DFT results

- MgFe2O4 [Imma, #74]: BLYP (remark: in the model cell's axes, which needn't be the real crystal's) elastic constant C11 242 GPa, elastic constant C12 83.5 GPa, elastic constant C13 103 GPa, elastic constant C33 219 GPa, elastic constant C44 88.8 GPa, elastic constant C66 51.4 GPa
- ThCu2As2 [P-3m1]: DFT-PBEsol (remark: doubtful: the cell is unstable against strain in DFT) elastic constant C11 192.6 GPa, elastic constant C12 66.89 GPa, elastic constant C13 70.61 GPa, elastic constant C33 188.8 GPa, elastic constant C44 -26.91 GPa
- InSnBi [P3m1]: PET-OMAD-S (machine-learned potential) elastic constant C11 67.10 GPa, elastic constant C12 49.98 GPa, elastic constant C13 37.87 GPa, elastic constant C33 69.31 GPa, elastic constant C44 0.84 GPa
- B5N4Sb [I-4m2, #119]: SevenNet-l3i5 (machine-learned potential) elastic constant C11 581.0 GPa, elastic constant C12 145.5 GPa, elastic constant C13 153.4 GPa, elastic constant C33 280.9 GPa, elastic constant C44 -35.06 GPa
- RuAuBi2O6 [R3, #146]: DFT-PBEsol (remark: doubtful: the cell is unstable against strain in DFT) elastic constant C11 109.2 GPa, elastic constant C12 224.8 GPa, elastic constant C13 60.89 GPa, elastic constant C33 68.39 GPa, elastic constant C44 23.94 GPa
- W5B21 [P63/m, #176]: rVV10 (remark: in the model cell's axes, which needn't be the real crystal's) elastic constant C11 604 GPa, elastic constant C12 105 GPa, elastic constant C13 142 GPa, elastic constant C33 521 GPa, elastic constant C44 255 GPa, elastic constant C66 250 GPa
- PdV [Pm-3m]: vdW-DF2 (remark: doubtful: the cell is unstable against strain in DFT) elastic constant C11 105.4 GPa, elastic constant C12 137.1 GPa, elastic constant C44 70.19 GPa
- bcc Li: revPBE+D3 (remark: from a calculation that gave no moduli) elastic constant C11 16.2 GPa, elastic constant C12 15.8 GPa, elastic constant C13 15.8 GPa, elastic constant C33 16.2 GPa, elastic constant C44 11.8 GPa, elastic constant C66 11.8 GPa; vs experiment: C11 = 13.5 GPa (bcc, 298 K), C12 = 11.3 GPa (single crystal), C44 = 9.6 GPa (single crystal)